Ni2MnGa (Fm-3m): theory against experiment

### Formation energy
| source | value | notes |
|---|---|---|
| BLYP | -0.197 eV/atom | calculated |
| r²SCAN+D4 | -0.392 eV/atom | calculated |
| HSE | -0.466 eV/atom | calculated |
| r²SCAN | -0.379 eV/atom | calculated |
| OFR2 | -0.303 eV/atom | calculated |
| DFT-LDA | -0.206 eV/atom | calculated |
| PET-OMat-S (machine-learned potential) | -0.303 eV/atom | calculated |
| LAK | -0.359 eV/atom | calculated |
| GGA-PBE | -0.285 eV/atom | calculated |
| GGA-PBEsol | -0.257 eV/atom | calculated |
| PBE0 | -0.487 eV/atom | calculated |
| HSEsol | -0.491 eV/atom | calculated |
| PBE+D3 | -0.297 eV/atom | calculated |
| optB88-vdW | -0.253 eV/atom | calculated |
| measured | -119.2 kJ/mol, or -0.3089 eV/atom | formation enthalpy, 298 K, direct reaction calorimetry |
| measured | -119 kJ/mol, or -0.309 eV per atom | formation enthalpy, by high-temperature direct reaction calorimetry |

### Net moment
| source | value | notes |
|---|---|---|
| HSE | 1.499 μB/atom | calculated |
| PBE0 | 1.5 μB/atom | calculated |
| B3LYP | 1.363 μB/atom | calculated |
| GGA-PBE | 1.02 μB/atom | calculated |
| LDA (VWN) | 1.012 μB/atom | calculated |
| GGA-PBEsol | 0.994 μB/atom | calculated |
| r²SCAN+SOC | 1.174 μB/atom | calculated |
| DFT-LDA | 0.948 μB/atom | calculated |
| rev-vdW-DF2 | 0.982 μB/atom | calculated |
| r²SCAN | 1.185 μB/atom | calculated |
| HSE12s | 1.51 μB/atom | calculated |
| optB88-vdW | 1.015 μB/atom | calculated |
| N12 | 0.946 μB/atom | calculated |
| vdW-DF2 | 1.028 μB/atom | calculated |
| measured | 1.05 μB | saturation moment per atom |
| measured | 1 μB | saturation moment per atom, bulk samples |

### C44
| source | value | notes |
|---|---|---|
| r²SCAN | 121.1 GPa | calculated |
| CHGNet 0.3.0 (machine-learned potential) | 45.59 GPa | calculated |
| MACE-MPA-0 (machine-learned potential) | 120.7 GPa | calculated |
| PET-OMat-S (machine-learned potential) | 114.3 GPa | calculated |
| GGA-PBEsol | 124.7 GPa | calculated |
| measured | 103 GPa | L2_1 austenite, single crystal, 300 K, near-stoichiometric, ultrasound |
| measured | 102 GPa | ultrasonic velocities at room temperature |

### Lattice constant a
| source | value | notes |
|---|---|---|
| DFT-LDA | 5.639 Å | calculated |
| HSE | 5.863 Å | calculated |
| PBE0 | 5.859 Å | calculated |
| GGA-PBE | 5.806 Å | calculated |
| OFR2 | 5.727 Å | calculated |
| GGA-PBEsol | 5.713 Å | calculated |
| vdW-DF2 | 5.954 Å | calculated |
| AM05 | 5.709 Å | calculated |
| r²SCAN+D4 | 5.748 Å | calculated |
| MS2 | 5.756 Å | calculated |
| B3LYP | 5.908 Å | calculated |
| vdW-DF-cx | 5.732 Å | calculated |
| optB86b-vdW | 5.759 Å | calculated |
| r²SCAN | 5.769 Å | calculated |
| measured | 5.81 Å | cubic Heusler (L21) |
| measured | 5.825 Å | cubic L2_1 Heusler austenite, powder, neutron diffraction |
| measured | 5.83 Å | L2_1 Heusler |
| measured | 5.832 Å | L2_1, 298 K, X-ray diffraction |

### Bulk modulus
| source | value | notes |
|---|---|---|
| GGA-PBEsol | 182.6 GPa | calculated |
| MACE-MPA-0 (machine-learned potential) | 159.2 GPa | calculated |
| measured | 133 GPa | - |

### C11
| source | value | notes |
|---|---|---|
| GGA-PBEsol | 190.2 GPa | calculated |
| CHGNet 0.3.0 (machine-learned potential) | 122.9 GPa | calculated |
| MACE-MPA-0 (machine-learned potential) | 167.4 GPa | calculated |
| PET-OMat-S (machine-learned potential) | 148.3 GPa | calculated |
| r²SCAN | 118.9 GPa | calculated |
| measured | 136 GPa | ultrasonic velocities at room temperature |
| measured | 152 GPa | L2_1 |

### C12
| source | value | notes |
|---|---|---|
| PET-OMat-S (machine-learned potential) | 165.4 GPa | calculated |
| GGA-PBEsol | 179.3 GPa | calculated |
| MACE-MPA-0 (machine-learned potential) | 155.1 GPa | calculated |
| r²SCAN | 185.1 GPa | calculated |
| CHGNet 0.3.0 (machine-learned potential) | 135.1 GPa | calculated |
| measured | 92 GPa | L2_1 austenite, single crystal, 300 K, near-stoichiometric, ultrasound |
| measured | 143 GPa | ultrasonic velocities at room temperature |

### Density
| source | value | notes |
|---|---|---|
| GGA-PBEsol | 8.622 g/cm³ | calculated |
| GGA-PBE | 8.21 g/cm³ | calculated |
| r²SCAN+rVV10 | 8.47 g/cm³ | calculated |
| r²SCAN | 8.37 g/cm³ | calculated |
| measured | 8.09 g/cm³ | L21, powder, X-ray density from cell 5.835 A, X-ray diffraction |
| measured | 8.13 g/cm³ | L21, 293 K, X-ray density from cell 5.827 A, X-ray diffraction |